{"formula": "BaTiO3 (Amm2, 10 atoms per cell, diffraction)", "source": "lab-measured", "cell volume [Å³]": 128.7}
{"formula": "HoIO (P4/nmm, 6 atoms per cell)", "source": "lab-measured", "cell volume [Å³]": 140.8}
{"formula": "C7H2Br2ClN (P21/m, Z = 2, 173 K, diffraction)", "source": "lab-measured", "cell volume [Å³]": 418.2}
{"formula": "Ba4Si3Br2 (P21/c, 36 atoms per cell, diffraction)", "source": "lab-measured", "cell volume [Å³]": 1146}
{"formula": "MoSi2 (α, tetragonal, I4/mmm, 6 atoms per cell)", "source": "lab-measured", "cell volume [Å³]": 80.63}
{"formula": "LaOs4As12 (filled skutterudite, Im-3, 34 atoms per cell)", "source": "lab-measured", "cell volume [Å³]": 623.6}
{"formula": "BaMn2As2 (tetragonal ThCr2Si2-type, I4/mmm, Z = 2, 300 K, neutron powder diffraction)", "source": "lab-measured", "cell volume [Å³]": 234}
{"formula": "LaNi5 (P6/mmm, 6 atoms per cell, diffraction)", "source": "lab-measured", "cell volume [Å³]": 86.5}
{"formula": "Gd3Fe5O12 (garnet, Ia-3d, 160 atoms per cell, 298 K)", "source": "lab-measured", "cell volume [Å³]": 1943}
{"formula": "MgLa (B2, Pm-3m, Z = 1)", "source": "lab-measured", "cell volume [Å³]": 63.04}
{"formula": "AgI (sphalerite, F-43m, 8 atoms per cell, 298 K)", "source": "lab-measured", "cell volume [Å³]": 271.2}
{"formula": "KCoF3 (perovskite, Pm-3m, Z = 1, cubic or pseudocubic cell)", "source": "lab-measured", "cell volume [Å³]": 67.92}
{"formula": "Cs3NdCl6 (Pbcm, Z = 8, diffraction)", "source": "lab-measured", "cell volume [Å³]": 2928}
{"formula": "Nd2O2S (P-3m1, Z = 1, powder XRD)", "source": "lab-measured", "cell volume [Å³]": 91.52}
{"formula": "Ag5Pb2O6 (hexagonal layered, Kagome silver layers, P-31m, 13 atoms per cell, powder, diffraction)", "source": "lab-measured", "cell volume [Å³]": 195.4}
{"formula": "TiB2 (P6/mmm, 3 atoms per cell, X-ray powder diffraction)", "source": "lab-measured", "cell volume [Å³]": 25.56}
{"formula": "ZnBr2 (I41/acd, 96 atoms per cell, diffraction)", "source": "lab-measured", "cell volume [Å³]": 2824}
{"formula": "C (diamond, Fd-3m, 8 atoms per cell, 300 K)", "source": "lab-measured", "cell volume [Å³]": 45.38}
{"formula": "KNbS2 (P63/mmc, Z = 2)", "source": "lab-measured", "cell volume [Å³]": 157.2}
{"formula": "MgCl2 (R-3m, hexagonal axes, Z = 3, diffraction)", "source": "lab-measured", "cell volume [Å³]": 196.9}
{"formula": "U5B24Mo10 (Pmmn, Z = 2, diffraction)", "source": "lab-measured", "cell volume [Å³]": 813.9}
{"formula": "Pr2P2AuO (C2/m, Z = 4, 293 K, diffraction)", "source": "lab-measured", "cell volume [Å³]": 477.3}
{"formula": "RbEuS2 (R-3m, hexagonal axes, Z = 3)", "source": "lab-measured", "cell volume [Å³]": 337.5}
{"formula": "C2H7B7P2ICl (P21/c, Z = 4, 150 K, diffraction)", "source": "lab-measured", "cell volume [Å³]": 1071}
{"formula": "C5H4O3N2 (Cmc21, 56 atoms per cell, 298 K, diffraction)", "source": "lab-measured", "cell volume [Å³]": 540.6}
{"formula": "LiH2BrO (Cmcm, 40 atoms per cell, diffraction)", "source": "lab-measured", "cell volume [Å³]": 512.1}
{"formula": "NiAgO2 (R-3m, hexagonal axes, Z = 3, diffraction)", "source": "lab-measured", "cell volume [Å³]": 137.4}
{"formula": "Li2Ce2Ge3 (Cmcm, 28 atoms per cell, 200 K, diffraction)", "source": "lab-measured", "cell volume [Å³]": 584.5}
{"formula": "La3SnN (Pm-3m, 5 atoms per cell, X-ray powder diffraction)", "source": "lab-measured", "cell volume [Å³]": 132.3}
{"formula": "C12H16CoN2O8 (Imm2, 78 atoms per cell, 298 K, diffraction)", "source": "lab-measured", "cell volume [Å³]": 694.6}
{"formula": "Ba5In4Bi5 (tetragonal, noncentrosymmetric, P4nc, Z = 2, 293 K, single crystal X-ray diffraction)", "source": "lab-measured", "cell volume [Å³]": 1016}
{"formula": "Ba7Nb4MoO20 (7H polytype, P-3m1, 32 atoms per cell, 298 K, hydrated, X-ray powder diffraction)", "source": "lab-measured", "cell volume [Å³]": 492.7}